Simulation summary

Experiment gives HfO2 (P21/c) a volume of 11.53 Å³/atom (diffraction). Calculations on HfO2 [C2/m] with r2SCAN yield a volume of 15 Å³ per atom.

With r2SCAN+D3(BJ), we obtain for Ti2PtS6 [C2/m, No. 12] (under an applied pressure of 6 GPa) a volume of 18 Å³ per atom.

With r2SCAN, we obtain for V6MnAl [Pm-3, No. 200] a volume of 13 Å³ per atom.

Calculations on RbPtUTe3 [Cmcm, No. 63] with r2SCAN+rVV10 yield a volume of 32 Å³ per atom.

With rVV10, we obtain for Mo4STe7 [P3m1] a volume of 25 Å³ per atom.

With r2SCAN, we obtain for Pb2B2O5 [P1] a volume of 14 Å³ per atom.

With r2SCAN, we obtain for MnCo3Si4 [R3, No. 146] a volume of 11 Å³ per atom.

In the lab, PbCO3 (Pnma) shows a volume of 13.54 Å³/atom (diffraction). Calculations on cerussite (lead carbonate) [Pnma, No. 62] with optB88-vdW yield a volume of 14 Å³ per atom.

Calculations on Ba2PtAuIn4 [Amm2, No. 38] with r2SCAN yield a volume of 28 Å³ per atom.

With rVV10, we obtain for PtZrMoSe6 [P3m1, No. 156] a volume of 23 Å³ per atom.

With r2SCAN, we obtain for La2Ru3CoGa4 [P-4m2, No. 115] a volume of 18 Å³ per atom.

With r2SCAN+rVV10, we obtain for Y2Ag2Te3Se [Cm, No. 8] a volume of 28 Å³ per atom.